PBEsol predicts that delafossite CuGaO2 has an E_f of -1.38 eV/atom.
PBEsol+DMFT predicts that Cr2AsTe6 [P-31m, trigonal] (with the lattice vectors of Cr2SbTe6) has a largest long-lived d-shell local moment in the paramagnetic state of 3.078 Bohr magnetons and a largest instantaneous d-shell moment m_inst of 3.358 Bohr magnetons.
r2SCAN+rVV10 gives amorphous hafnium zirconium aluminum tantalum oxide (Zr/(Hf+Zr+Al+Ta) = 0.26, Al/(Hf+Zr+Al+Ta) = 0.18, Ta/(Hf+Zr+Al+Ta) = 0.16) (remark: a learned potential made the glass) a density of 7.473 g/cm^3, a Young's modulus (Y) of 144.949 GPa, an avg. CN of cations of 6.193, an average bond length d_avg of 2.063 angstrom and a ΔE_f of -3.498 eV/atom.
r2SCAN gives CaAlPO [P6_3mc, hexagonal] a calculated bandgap of 2.75 eV.
r2SCAN gives Rh4Sb [I4/m] an imaginary part of the dielectric constant due to interband transitions at 0.5 eV of 113, an imaginary part of the dielectric constant due to interband transitions at 0.75 eV of 86, an imaginary part of the dielectric constant due to interband transitions at 1 eV of 71, an imaginary part of the dielectric constant due to interband transitions at 1.25 eV of 57, an imaginary part of the dielectric constant due to interband transitions at 1.5 eV of 53 and an imaginary part of the dielectric constant due to interband transitions at 2 eV of 33.
r2SCAN+rVV10 gives Cu(111) (Fm-3m) on a CaNb2O4(011) (Pbcm) substrate a shortest interatomic distance across the interface of 2.00 angstrom and an interfacial dipole shift of 1.61 eV.
r2SCAN+rVV10 predicts that BaSb2O4 [C2/m] has a calculated monolayer band gap of 3.72 eV, a calculated monolayer direct band gap of 3.94 eV and a calculated single-layer band gap including spin-orbit interaction of 3.71 eV.
r2SCAN predicts that Ca2AlCrF10 [P-1, triclinic] (under 3 GPa) has a cell volume per atom of 12.5 A^3/atom.
r2SCAN predicts that CuGeSbO5 [C2/c, monoclinic] has a stiffness matrix element C44 of 56.5 GPa, a stiffness matrix element C55 of 79.5 GPa, a stiffness matrix element C66 of 54.0 GPa, a stiffness matrix element C15 of 42.5 GPa, a stiffness matrix element C25 of 45.5 GPa and a stiffness matrix element C35 of -3.2 GPa.
r2SCAN predicts that IrVO4 [Cmmm, orthorhombic] has a cell volume per atom of 10.2 A^3/atom.
r2SCAN predicts that Na3IrF6 [P21/c] has an average Bader charge of Na of 0.91 e, an average Bader charge of Ir of 1.70 e and an average Bader charge of F of -0.74 e.
r2SCAN gives Na4Br2IClF4 [Amm2] (remark: without LO-TO splitting) a highest Γ-point phonon frequency of 398 1/cm.
r2SCAN gives Sr2CeNpN4 [P2/m, monoclinic] a calculated minimum direct band gap of 0.22 eV and a calculated band gap including spin-orbit coupling of 0.14 eV.
r2SCAN predicts that Sc3ZrIr [C2/m, monoclinic] has a total spin mag. moment incl. SO coupling of 0.42 μB per formula unit.
HSE06 predicts that the (110) surface of Y3ZnGa2 [P4/mmm] (5.0 Å film) has a workfunction of 3.23 eV.
r2SCANh predicts that InSb2Se4Br [C2/m, monoclinic] has a calculated minimum direct band gap of 1.81 eV. When it is measured, the band gap is 1.35 eV (UV-vis diffuse reflectance).
r2SCAN+U+rVV10 gives Co(AsF3)2(AsF6)2 [P2_1/c, monoclinic] an average Bader charge of Co of 1.61 e, an average Bader charge of As of 2.68 e and an average Bader charge of F of -0.69 e.
r2SCAN predicts that Nb2C [Pnma, orthorhombic] has an unscreened plasma energy ħω_pl of 2.2 eV, an rms Fermi velocity √⟨v_F²⟩ of 0.37 ×10⁶ m/s, a N_↑(E_F) + N_↓(E_F) of 0.20 per eV per atom, an electron-phonon coupling strength of 0.17, a transport electron-phonon coupling constant of 0.18 and a median phonon energy weighted by α_tr²F(ω)/ω of 24 meV.
r2SCAN+rVV10 gives C14H18Cl2N2O2 [P-1] an energy separation between the two highest valence bands of 0.16 eV.
r2SCAN predicts that MgPd6Zn5 [Cmmm, orthorhombic] has an electronic density of states at the Fermi level N(E_F) of 0.21 per eV per atom.
LDA gives ScGeSe [P4/nmm] a second-order elastic constant C33 of 149.3 GPa, a second-order elastic constant C44 of 42.84 GPa and a polycrystalline Poisson's ratio ν (Hill average) of 0.234.
r2SCAN predicts that Nb2Ge [P-62m, hexagonal] has an E_f of -0.40 eV/atom.
r2SCAN gives RhAl3 [Cmcm, orthorhombic] a cell volume per atom of 14.8 A^3/atom.
r2SCAN+rVV10 gives NaCl(100) (Fm-3m) on a BaTiO3(100) (Amm2) substrate an interfacial work of separation of 1.13 J/m^2, a shortest interatomic distance across the interface of 2.50 angstrom and an interfacial dipole shift of -0.0809 eV.